DFT results

ordered MgSe0.5S0.5 (space group #166) / AFQMC on cohesion (with the RPA's size correction) / cohesive energy by AFQMC 3.81 eV per atom / share of the cohesive energy that comes from correlation 33 %
LaZnTl (space group P63/mmc) / r²SCAN / formation energy -0.46 eV/atom
Ag2 F8 Zn1 (space group #14) / r²SCAN / volume 13.4 Å³/atom
Pd1 Ti2 W1 (space group #123) / r²SCAN / shear modulus 63.5 GPa / Young's modulus 171 GPa / Poisson ratio 0.34 / density 10.2 g/cm³ / hydrostatic bulk modulus 182 GPa / universal anisotropy index 0.12
Pt (space group #194) / LDA+SOC / volume 14.8 Å³/atom [lab value: Pt (Fm-3m): volume = 15.08 Å³/atom (diffraction)]
BaIn2O4 (space group P21/m), Mg on In's site, site 2e at 0.84 0.25 0.89 / r²SCAN with HSE06 band edges / transition level above valence band (0/-1) 1.01 eV / transition level below conduction band (0/-1) 2.69 eV
ordered ZnSe0.75S0.25 (space group #160), Zn-site Li (Li_Zn), Wyckoff position 3a (0, 0, 0.74) / r²SCAN with HSE06 band edges / transition level above valence band (0/-1) 0.11 eV / transition level below conduction band (0/-1) 2.36 eV
Au2 Sr3 Zn3 (space group #63) / r²SCAN / volume 26.7 Å³/atom